HSE06 gives a F–Se defect pair (F_S–Se_S) in molybdenite (molybdenum(IV) sulfide) (P6₃/mmc) (remark: F_S–Se_S(-1) has its parts in two layers; shallow levels aren't counted) a minimum stable charge of -1 e.
r2SCAN+U+rVV10 predicts that vanadium(IV) fluoride (VF₄) (I4/mmm) has a DOS effective mass m_d* of the conduction band of 30 m_0, a N_C (300 K) of 4.1e+21 cm⁻³, a CB1–CB2 separation within the CBM spin channel of 0.00 eV, a hole effective mass m_h* of 5.4 m_0, a hole DOS effective mass of 11 m_0 and a N_V (300 K) of 9.4e+20 cm⁻³.
r2SCAN+U predicts that dimanganese trioxide (Mn₂O₃) (R-3) has a bulk modulus B of 194 GPa. When Mn2O3 (Ia-3) is measured, the bulk modulus is 169.1 GPa (powder, synchrotron X-ray diffraction in a diamond anvil cell).
r2SCAN+rVV10 gives a KF(100)/monoclinic Ga₂O₃(100) junction a work of separation (WoS) of 0.522 J m-2, a shortest film–substrate distance of 1.98 Å and a dipole-induced potential shift at the interface of -2.29 eV.
r2SCAN+rVV10 gives a HfTe₃(001)/Mg₂Sn(111) junction a shortest film–substrate distance of 2.85 Å and a dipole-induced potential shift at the interface of 1.48 eV.
r2SCAN+rVV10 gives SiS2F12 (P-3) a mean atomic volume of 13.5 A^3/atom.
r2SCAN+rVV10 gives C₁₃H₉NOS (P2₁) a formation energy from the elements of -0.05 eV/atom.
HSE06 predicts that Sr₄H₅F₃ (P-43m) has a calculated energy gap of 4.39 eV.
r2SCAN predicts that Mg2Ir2Ge (Immm) has a shear modulus μ of 56.5 GPa, an elastic modulus of 148 GPa, a Poisson's ratio (μ) of 0.31, a mass density of 9.86 g/cm³, a bulk modulus of 118 GPa and a Ranganathan–Ostoja-Starzewski anisotropy index of 1.2.
r2SCAN predicts that BaAgScSeS2 (Cmcm) has a V_zz(Ag) of -4.38 ×10²¹ V/m², an Ag-site field-gradient asymmetry parameter of 0.89, a V_zz(Ba) of -3.24 ×10²¹ V/m², a Ba-site field-gradient asymmetry parameter of 0.52, a size of the Ba NMR quadrupolar coupling C_Q of 18.5 MHz and a highest zero-field quadrupole resonance frequency of the Ba nuclei of 9.65 MHz.
r2SCAN predicts that kiddcreekite (Cu₆SnWS₈) (at a temperature of 600 K) has a cubic anharmonic force as a percentage of the harmonic force at classical thermal displacements of 28, a Γ_4ph as a percentage of Γ_total for heat-carrying phonons of 24 and a 100 × κ_C/(κ_P + κ_C) of 7.
r2SCAN predicts that CoNiAs2 (P-3m1) has a density of states at the Fermi level of 0.57 per eV per atom.
r2SCAN+rVV10 with HSE06 band edges predicts that Fm-3m MgO(100) on P4/nmm AcOBr(001) has a valence-band offset (film minus the substrate) of 1.34 eV and a conduction-band offset (film minus the substrate) of 2.85 eV.
r2SCAN+rVV10 gives Au(111) on TaN-ended Ta2N(10−11) (ε-Fe2N structure) an interfacial cleavage energy of 2.46 J m-2, an adhesion work (no more than twice the surface energy of the metal) of 2.45 J m-2, a wetting angle of 0 ° and an interfacial separation of 2.05 Å.
PBEsol predicts that Ir₂InO₆ (P-31m) (remark: doubtful: the cell's symmetry or starting geometry may have kept it from a lower structure) has a N(E) within ~0.2 eV of E_F of 0.871 states/eV per atom, a spin polarization ratio near the Fermi energy of 16.56 % and a highest spin magnetic moment among all atomic sites of 0.224 Bohr magnetons.
r2SCAN with HSE06 band edges gives Hf vacancy in Sr2Hf3O8 (C2/m) (site 4h at 0 0.26 0.5) a (+3/+2) triple donor level above the valence band of 0.61 eV, a (+3/+2) triple donor level below the conduction band of 5.34 eV, a (+2/+1) double donor level above the valence band of 1.18 eV, a (+2/+1) double donor level below the conduction band of 4.77 eV, a (+1/0) donor level above the valence band of 1.31 eV and a donor ionization energy (+1/0) of 4.64 eV.